Computed values

formula; space group; case; theory; remark; highest phonon wavenumber at q = 0 (without LO–TO splitting) [cm^-1]; experiment
AlB2-type TiB2; P6/mmm; +2.4% uniaxial strain along [1-100], other dimensions held; DFT-PBEsol; without LO-TO splitting; 875; -
CdTi2; I4/mmm, no. 139; -0.8% biaxial strain in the (001) plane; DFT-PBEsol; without LO-TO splitting; 277; -
delafossite CuAlO2; R-3m; at 6 GPa; DFT-PBEsol; without LO-TO splitting; 781; CuAlO2 (rhombohedral delafossite, R-3m) at ambient pressure: highest zone-centre phonon = 767.2 cm⁻¹ (Raman spectroscopy)
NbMoSiC; P-6m2; -; DFT-r2SCAN; without LO-TO splitting; 583; -
VGeSi; P4/nmm; -; DFT-r2SCAN; without LO-TO splitting; 377; -
tetragonal silicon disulfide; -; -; DFT-PBEsol; without LO-TO splitting; 541; SiS2 (bulk chain structure of edge-sharing tetrahedra, Ibam): highest zone-centre phonon = 630 cm⁻¹ (Raman)
AlAsIn2P2; I-4m2, no. 119; -; PET-OMAD-S (machine-learned potential); without LO-TO splitting; 393; -
In4LuP5S20; C2, no. 5; -; r²SCAN+rVV10; without LO-TO splitting; 598; -
CN2NbTi2; I4/mmm, no. 139; -; DFT-PBEsol; without LO-TO splitting; 658; -
ordered W0.25Mo0.75O3; Pm, no. 6; +1.2% biaxial strain in the (001) plane; r²SCAN+rVV10; without LO-TO splitting; 1060; -
hcp Cd; P63/mmc; +3% shear strain between [0001] and [11-20]; PET-OMat-S (machine-learned potential); without LO-TO splitting; 99; -
CN2NbTa2; P-6m2, no. 187; -; PET-MAD-S 1.6 (machine-learned potential); without LO-TO splitting; 699; -
MgZnO2; P3m1; -; DFT-PBEsol; without LO-TO splitting; 536; -
H2Lu2O4Zr; I4/mmm, no. 139; -; DFT-r2SCAN; without LO-TO splitting; 1135; -
zirconium tetrachloride; Cmmm, no. 65; -; r²SCAN+D4; without LO-TO splitting; 374; -
RuIrCuAl; P4mm; -; DFT-PBEsol; without LO-TO splitting; 337; -